r2SCAN+rVV10 gives Ba(SCN)Cl·H2O in Pnma, No. 62 a volume of 17.2 Å³ per atom.

r2SCAN gives ScLi5O4 in Pbca, No. 61 a volume of 10.0 Å³ per atom.

PET-OMat-S (machine-learned potential) gives Mg2Si in Fm-3m, No. 225 a volume of 21.5 Å³ per atom. In the lab, it shows a volume of 21.22 Å³/atom (diffraction).

r2SCAN gives CuAcKO3 in C2/m, No. 12 a volume of 16.3 Å³ per atom.